According to PBE, RuIn₃ (P4₂/mnm, no. 136) has a lattice parameter along the a axis of 7.085 Å and a length of lattice vector c of 7.361 Å. As measured, it has a = 6.995, c = 7.236 Å (powder X-ray diffraction).
According to r2SCAN with HSE06 band edges, the point defect O_{P} in MgSnP₂ (I4̄2d, no. 122) (under the most favorable growth conditions for the defect) has a formation energy (EF = Eg/2) of 2.70 eV.
According to r2SCAN, Li6CuB4O10 (P1) has a me* at 20° from [11̄0] of 11 m_0 and an effective electron mass at 12° to the ab-plane normal of 38 m_0.
At the r2SCAN+rVV10 with HSE06 band edges level, the rubidium iodide (100)/magnesium dititanate (110) interface shows a valence band lineup (RbI measured from MgTi₂O₅) of 1.38 eV and a conduction band lineup (RbI measured from MgTi₂O₅) of 1.54 eV.
At the MACE-MPA-0 (machine-learned potential) level, HfPtGe (Pnma, no. 62) (+1.5% (010) biaxial strain, out-of-plane dimension fixed) shows an elastic strain energy of 9.884 meV per atom and a half-trace of the in-plane stress tensor (compression negative) of 5.880 GPa.
According to r2SCAN, Ag₂PbSnCl₆ (R3, no. 146) has a lattice parameter along the a axis of 7.269 Å, a length of lattice vector c of 18.34 Å, a ρ of 4.479 g cm⁻³ and a mean NN distance of 2.673 Å.
According to r2SCAN+rVV10, ordered LiSn₀.₅Ge₀.₅Se₂ (Cm, no. 8) has a mean Bader charge on lithium atoms of 0.89 e, a mean Bader charge on tin atoms of 0.95 e, a mean Bader charge on germanium atoms of 1.04 e and a mean Bader charge on selenium atoms of -0.94 e.
According to r2SCAN, Sc₄Ru₂RhSn (R3̄m, no. 166) has an electronic density of states N(EF) with SO coupling of 0.31 per eV per atom.